Simulation summary

When Al16Pd3Y4 (P4/mmm) is calculated with DFT (r2SCAN), the N(E_F) is 0.19 per eV per atom. When negative charge carriers (e⁻) in monoclinic YO2H is calculated with HSE06 + spin-orbit coupling, the maximum power factor divided by relaxation time at room temperature with a Seebeck coefficient magnitude of at least 100 μV/K is 2.9 ×10¹⁰ W/(m K² s) and the maximum power factor divided by relaxation time at 600 K with a Seebeck coefficient magnitude of at least 100 μV/K is 7.9 ×10¹⁰ W/(m K² s). When Tl5FrCl6 (C2/m) is calculated with r2SCAN+rVV10, the mean Bader basin volume V_Bader of Fr is 42.3 Å3, the mean Bader basin volume V_Bader of Tl is 32.7 Å3 and the mean Bader basin volume V_Bader of Cl is 33.2 Å3. We ran DFT (PBEsol) on ScNaTe2 (R3m) and found that its wavenumber of the lowest-lying optical phonon at the Brillouin zone centre (negative if imaginary) is 69.10 cm^-1. We ran DFT (PBEsol) on Cd3S2Se (R3m) and found that its calculated direct band gap is 0.691 eV. When In5Ni2Y4 (P2/m) is calculated with DFT (r2SCAN), the N(E_F) is 0.60 per eV per atom. We ran HSE06 + spin-orbit coupling on the junction between Zn0.5Cd0.5S0.75Se0.25 and Hg0.6875Zn0.1875Mg0.125S on a (001) GaAs substrate and found that its band offset CBM(Hg0.6875Zn0.1875Mg0.125S) − CBM(Zn0.5Cd0.5S0.75Se0.25) is -0.903 eV, its band offset VBM(Zn0.5Cd0.5S0.75Se0.25) − VBM(Hg0.6875Zn0.1875Mg0.125S) is -0.224 eV, its calculated bandgap of Zn0.5Cd0.5S0.75Se0.25 is 2.288 eV and its calculated bandgap of Hg0.6875Zn0.1875Mg0.125S is 1.160 eV. We ran r2SCAN+rVV10 on InMg2AsTe2 (P63mc) and found that its modulus of elasticity in shear is 16 GPa and its elastic modulus (E) is 43 GPa. When SnGeS3 (P21/c) is calculated with B3LYP (remark: it relaxed far from the starting structure), the calculated E_g is 3.3 eV. When it is measured, the band gap is 2.23 eV. We ran r2SCAN+U on CaNpP2O8 (C2) and found that its energy above the convex hull is 36 meV/atom and its ρ is 5.06 g/cm3. We ran r2SCAN+rVV10 on Bi2Zn2Ba2O (P63/mmc) and found that its B/G is 1.56, its longitudinal sound velocity is 3.47 km s⁻¹, its shear wave velocity is 2.04 km s⁻¹, its Debye-averaged speed of sound is 2.26 km s⁻¹, its Debye temperature is 223 K and its κ_min is 0.46 W/mK. When monoclinic NdCuS2(001) on top of trigonal MgCl2(0001) is calculated with r2SCAN+rVV10, the interfacial work of separation is 0.16 J/m², the shortest interatomic distance across the interface is 3.30 Å and the interface dipole (ID) is 0.26 eV. We ran DFT (r2SCAN) on SnHgNa2S3Te (Cm) and found that its wavenumber of the lowest-lying optical phonon at the Brillouin zone centre (negative if imaginary) is 32.76 cm^-1. We ran DFT (r2SCAN) on Sc2C (P-3m1) and found that its reflectivity for light of wavelength 450 nm is 29 %, its reflectivity for light of wavelength 550 nm is 32 %, its reflectivity for light of wavelength 633 nm is 36 % and its reflectivity for light of wavelength 650 nm is 37 %. When AlAg4Ca (Cmmm) is calculated with DFT (r2SCAN), the optical absorption per unit volume of a small spherical particle in water between 400 and 700 nm is 41 μm²/μm³ and the optical absorption per unit volume of a small spherical particle in water between 700 and 1350 nm is 3.1 μm²/μm³. When Nb9O25P (I-4) is calculated with DFT (r2SCAN) (remark: has imaginary modes), the lowest phonon frequency ω_min (imaginary shown as negative) is -149 cm^-1, the largest phonon frequency in the Brillouin zone is 1114 cm^-1 and the highest longitudinal-optic mode frequency at the Brillouin zone centre is 1111 cm^-1. We ran MACE-MPA-0 (machine-learned potential) on ZrMoN2 (R-3m) and found that its mean atomic volume is 11 Å3/atom. When SnCu4O4 (Immm) is calculated with r2SCAN+rVV10, the enthalpy of formation is -0.9 eV per atom. We ran DFT (r2SCAN) on Al2Pd2Ca (I4/mmm) and found that its CIE L* is 88, its CIELAB a* is -1, its CIELAB b* is 10 and its chroma in the CIE L*a*b* colour space is 10. When Y5RuPd2 (Pbam) is calculated with DFT (r2SCAN), the partial DOS of Y 4d states at E_F per eV and Y atom is 0.68, the partial DOS of Ru 4d states at E_F per eV and Ru atom is 0.12 and the partial DOS of Pd 4d states at E_F per eV and Pd atom is 0.091. We ran r2SCAN with HSE06 band edges on a Se self-interstitial (Se_i) in defect chalcopyrite Ga2ZnSe4 (remark: further charges may be stable) and found that its (2+/0) defect level above the top of the valence band is 0.68 eV and its (2+/0) defect level below the bottom of the conduction band is 1.84 eV. We ran r2SCAN+rVV10 on amorphous As39Ge9Se52 (remark: a learned potential made the glass) and found that its mass density is 4.429 g/cm3, its elastic modulus (E) is 17.5 GPa, its average coordination number Z is 2.57, its mean nearest-neighbour bond distance is 2.430 Å and its formation energy is -0.0583 eV per atom. We ran DFT (r2SCAN) on the (110) surface of Cu2ZnSiTe2Se2 (C2) (ending in half a plane of Zn over Se, from the bulk band edges) and found that its E_vac − E_CBM is 4.5 eV. We ran HSE06 + spin-orbit coupling on hole transport in TaBiBa2O6 (R-3) and found that its Seebeck coefficient α for a doping density of 1e+18/cm³ at 900 K is 654 μV K⁻¹, its Seebeck coefficient α for a doping density of 1e+19/cm³ at 900 K is 456 μV K⁻¹, its Seebeck coefficient α for a doping density of 1e+20/cm³ at 900 K is 265 μV K⁻¹ and its Seebeck coefficient α for a doping density of 1e+21/cm³ at 900 K is 110 μV K⁻¹. We ran DFT (r2SCAN) on BiSnRh2 (P-6m2) and found that its magnitude of the Bi quadrupole coupling constant is 204 MHz and its maximum bismuth nuclear quadrupole resonance (NQR) frequency is 34.0 MHz. We ran DFT (r2SCAN) on CrAl3Mg2S8 (R-3m) (300 K) and found that its phonon frequency below which 50% of the heat is carried for a grain size of 100 nm is 97 cm^-1 and its phonon frequency below which 90% of the heat is carried for a grain size of 100 nm is 260 cm^-1. When Mg8Ir2Au (C2/m) is calculated with DFT (r2SCAN), the hyperbolic window width is 0.00 eV and the average interband dielectric loss factor ε″ over the 800–2500 nm band is 39. When PbKSb (P63mc) is calculated with r2SCAN+rVV10, the energy separation ΔE to the next valence band is 0.53 eV. When cubic MgO(100) on top of orthorhombic PbZrO3(001) is calculated with r2SCAN+rVV10, the interfacial work of separation is 1.97 J/m², the shortest interatomic distance across the interface is 2.09 Å and the interface dipole (ID) is 0.00 eV. We ran DFT (r2SCAN) on FeCr4V5 (P4/mmm) and found that its logarithmic volume derivative of the magnetic moment is 3.45 and its hydrostatic bulk modulus is 134 GPa. We ran DFT (r2SCAN) on Rb2GeO3 (Cmc21) and found that its bulk modulus B_0 is 44 GPa. When CrMnRb2S4 (Fddd) (300 K) is calculated with r2SCAN+rVV10, the size of cubic forces relative to harmonic forces in per cent for classical thermal motion is 21, the % of heat-carrying phonon scattering from 4ph processes is 17 and the coherence contribution to lattice thermal conductivity in percent is 14.